The first electron affinity of the hydrogen atom is 73 kJ/mol. Helium has no positive first electron affinity: its atomic anion is unbound. The first electron affinity of the lithium atom is 60 kJ/mol. What is the first electron affinity of beryllium? It is zero or negative, since the atom doesn't bind an extra electron. Tables give the first electron affinity of boron as 27 kJ/mol. Tables give the first electron affinity of carbon as 122 kJ/mol. Nitrogen has no positive first electron affinity: its atomic anion is unbound. For oxygen, the first electron affinity is 141 kJ/mol. In the gas phase, fluorine has a first electron affinity of 328 kJ/mol as a free atom. The first electron affinity of neon is not positive, as its atom forms no stable anion.